{"formula": "HgCu2SiTe3S", "sg": "Cm, No. 8", "case": "n-type carriers", "xc": "r2SCAN+SOC", "remark": "The undoped crystal's own electrons and holes change the coefficient by 10 μV/K or more up to 10¹⁹ per cm³ at 600 K and up to 10¹⁹ at 900 K, and the second set's often at heavier doping and lower temperature too. Those values hang on the gap, and on giving electrons and holes the same relaxation time. r2SCAN usually makes a gap too narrow. HSE06 gives these bands a gap of 0.70 eV", "600 K Seebeck coefficient when doped to 1e+18 carriers per cubic centimeter [μV K⁻¹]": -121, "600 K Seebeck coefficient when doped to 1e+19 carriers per cubic centimeter [μV K⁻¹]": -190, "600 K Seebeck coefficient when doped to 1e+20 carriers per cubic centimeter [μV K⁻¹]": -90}
{"formula": "CdSiP2", "sg": "I-42d", "case": "+2.4% uniaxial strain along [110]", "xc": "PBEsol", "computed smallest direct gap [eV]": 1.082, "measured": "unstrained CdSiP2 (I-42d): smallest direct gap 2.65 eV (298 K)"}
{"formula": "Li2MnVP4O14", "sg": "P1, No. 1", "xc": "r2SCAN+U", "mean local plus induced spin moment per Mn atom [μ_B]": 4, "mean local plus induced spin moment per V atom [μ_B]": 2}
{"formula": "LiAlGe", "sg": "F-43m", "xc": "r²SCAN", "remark": "without LO-TO splitting", "highest optical phonon frequency at Γ [cm-1]": 346}
{"formula": "SnPt7Ge2", "sg": "I4/mmm, No. 139", "xc": "r²SCAN", "dNN(Pt–Ge) [Å]": 2.51, "dNN(Pt–Sn) [Å]": 2.84}
{"formula": "Ca2SiS8O28", "sg": "P21/c", "xc": "r2SCAN shifted to the HSE06 gap", "lowest photon energy with direct absorption coefficient α_dir ≥ 1 μm⁻¹ [eV]": 8.45, "computed energy difference ΔE (absorption onset minus band gap) [eV]": 1.16, "lowest photon energy with direct absorption coefficient α_dir ≥ 10 μm⁻¹ [eV]": 8.80, "589 nm absorption coefficient due to k-conserving transitions [per μm]": 0.00, "ideal PCE at 0.5 μm absorber thickness (direct transitions only) [%]": 0.0}
{"formula": "BaHfAs2O8", "sg": "C2/m", "xc": "LDA", "remark": "doubtful: it includes the strain energy of another functional's geometry", "formation enthalpy [eV/atom]": -2.5}
{"formula": "C15H9BrCl2O", "sg": "P-1, No. 2", "xc": "r2SCAN+rVV10", "C11 [GPa]": 20.8, "C12 [GPa]": 9.2, "C13 [GPa]": 6.9, "C22 [GPa]": 16.2, "C23 [GPa]": 10.1, "C33 [GPa]": 39.7}
{"formula": "VCrInCl6", "sg": "P312, No. 149", "xc": "r2SCAN+U+rVV10", "on-site magnetic moment m_Cr [μ_B]": 2.83, "on-site magnetic moment m_V [μ_B]": 2.45}
{"formula": "Au4TiMg", "sg": "P4/mmm, No. 123", "xc": "r²SCAN", "C11 [GPa]": 146, "C12 [GPa]": 128, "C13 [GPa]": 107, "C33 [GPa]": 213, "C44 [GPa]": 57.9, "C66 [GPa]": 83.6}
{"formula": "Pt2Ni", "sg": "Immm, No. 71", "xc": "r²SCAN", "interband ε2 at 0.5 eV": 96, "interband ε2 at 0.75 eV": 58, "interband ε2 at 1 eV": 45, "interband ε2 at 1.25 eV": 39, "interband ε2 at 1.5 eV": 32, "interband ε2 at 2 eV": 24}
{"formula": "C4H3AgN2O", "sg": "P21/c, No. 14", "xc": "r2SCAN+rVV10", "cell volume per atom [Å³ per atom]": 10, "measured": "volume 10.41 Å³/atom (298 K, diffraction)"}
{"formula": "Co2PtNi8", "sg": "C2/m", "case": "(100) surface, 12.3 Å film", "xc": "r²SCAN", "surface energy γ [J/m2]": 2.7}
{"formula": "NH4N5", "sg": "Pcca, No. 54", "xc": "r2SCAN+rVV10", "formation enthalpy [eV/atom]": 0.0}
{"formula": "LuP3O9", "sg": "Cc, No. 9", "xc": "r2SCAN+rVV10", "formation enthalpy [eV/atom]": -2.7}
{"formula": "GaZnScSi", "sg": "Pmmm, No. 47", "xc": "r²SCAN", "Vzz at the Si nucleus [×10²¹ V/m²]": 5.02, "asymmetry parameter η of the Si EFG tensor": 0.24}
{"formula": "IrCuNa2F7", "sg": "Imma, No. 74", "xc": "r²SCAN", "E_hull [meV atom⁻¹]": 29, "cohesion energy [eV/atom]": 3.95, "mass per unit volume [g/cm3]": 5.19, "ΔHf (incl. SOC) [eV/atom]": -2.202}
{"formula": "PtSrSb", "sg": "P-6m2, No. 187", "xc": "r2SCAN+rVV10", "interband ε2 at 0.5 eV": 0.36, "interband ε2 at 0.75 eV": 0.49, "interband ε2 at 1 eV": 5.4, "interband ε2 at 1.25 eV": 22, "interband ε2 at 1.5 eV": 13, "interband ε2 at 2 eV": 5.9}
{"formula": "GaPd2Mn", "sg": "Fm-3m, No. 225", "xc": "r²SCAN", "N(E) within ~0.2 eV of EF [states/eV per atom]": 0.428, "mean Fermi speed [10⁵ m/s]": 7.764, "spin polarisation near the Fermi level [%]": -18.07, "highest spin moment of any atom [μ_B]": 4.102}
{"formula": "K2Te", "sg": "Fm-3m, No. 225", "case": "Sb_{Te} center", "xc": "r2SCAN+rVV10 with HSE06 band edges", "ε(0/+1) − Ev [eV]": 0.57, "Ec − ε(0/+1) [eV]": 2.42, "ε(−1/0) − Ev [eV]": 1.96, "Ec − ε(−1/0) [eV]": 1.04}
{"formula": "GaCu2La3", "sg": "Cmmm, No. 65", "xc": "r²SCAN", "unscreened Drude ħω_p [eV]": 3.54, "smallest eigenvalue of the unscreened plasma frequency tensor [eV]": 3.25, "energy of the lowest plasmon mode [eV]": 11.29, "−Re(ε)/Im(ε) at a wavelength of 633 nm": 0.22, "percentage of solar radiation absorbed by an opaque slab [%]": 39, "visible transmittance T_vis at a film thickness of 10 nm [%]": 27}
{"formula": "YMgPd", "sg": "P-62m", "xc": "r²SCAN", "bare plasma frequency ωpl [eV]": 3.31, "√⟨v_F²⟩ [×10⁵ m/s]": 3.21, "resistivity–mean free path product (ρλ) [×10⁻¹⁶ Ω m²]": 16.9, "lowest Drude plasma frequency [eV]": 2.72, "Drude plasma energy (maximum over directions) [eV]": 4.24, "ρλ product along the best axis [×10⁻¹⁶ Ω m²]": 10.1}
{"formula": "SnGeTe2", "sg": "R3m, No. 160", "xc": "r2SCAN+rVV10", "n-type DOS effective mass [m_e]": 0.92, "effective density of states at the conduction band edge at 300 K [cm^-3]": 2.2e+19, "energy separation between the two lowest conduction bands [eV]": 1.30, "hole effective mass mp* [m_e]": 0.38, "DOS effective mass m*_DOS (holes) [m_e]": 1.2, "effective valence band density of states (300 K) [cm^-3]": 3.5e+19}
{"formula": "Fe5Bi4SrO15", "sg": "P1, No. 1", "xc": "r²SCAN", "Curie-Weiss temperature θCW [K]": -625}